Computed values

We ran r2SCAN meta-GGA on KMgP in P4/nmm, tetragonal (remark: without LO-TO splitting) and found that its highest optical phonon frequency at Γ is 347 cm^-1. We ran Stillinger-Weber (force field) on Hg4Se2STe in Pm (remark: without LO-TO splitting) and found that its highest optical phonon frequency at Γ is 325 cm^-1. We ran DFT (PBEsol) on ordered GaP0.6Sb0.4 in R3m, rhombohedral (remark: without LO-TO splitting) and found that its highest optical phonon frequency at Γ is 356 cm^-1. When AgNi2VS4 in P-42m (+1.2% uniaxial strain along [110]) is calculated with MACE-MPA-0 (machine-learned potential) (remark: without LO-TO splitting), the highest optical phonon frequency at Γ is 368 cm^-1. We ran r2SCAN meta-GGA on Na3MoO4F in Pnma, orthorhombic (remark: without LO-TO splitting) and found that its highest optical phonon frequency at Γ is 934 cm^-1. When wurtzite BP (+0.8% strain applied along the [0001] axis) is calculated with r2SCAN meta-GGA (remark: without LO-TO splitting), the highest optical phonon frequency at Γ is 815 cm^-1. As measured, unstrained BP (zinc blende, F-43m) has a highest zone-centre phonon of 794 cm⁻¹ (300 K, Raman scattering). We ran DFT-LDA on MgPd2Ga in Fm-3m (remark: without LO-TO splitting) and found that its highest optical phonon frequency at Γ is 295 cm^-1. When MoV2C2 in R-3m, rhombohedral is calculated with HSE06 hybrid DFT (remark: without LO-TO splitting), the highest optical phonon frequency at Γ is 688 cm^-1. When Zr4PdAu in I422, tetragonal (lattice fixed to that of Zr4PdCu) is calculated with r2SCAN meta-GGA (remark: without LO-TO splitting), the highest optical phonon frequency at Γ is 259 cm^-1. We ran r2SCAN meta-GGA on melilite-type Nd2Be2SiO7 (remark: without LO-TO splitting) and found that its highest optical phonon frequency at Γ is 993 cm^-1. When C6H16Cl2N2 in P2_1/c, monoclinic is calculated with r²SCAN+rVV10 (remark: without LO-TO splitting), the highest optical phonon frequency at Γ is 3129 cm^-1. We ran r²SCAN+rVV10 on Ba2OTe in P4/nmm (remark: without LO-TO splitting) and found that its highest optical phonon frequency at Γ is 380 cm^-1.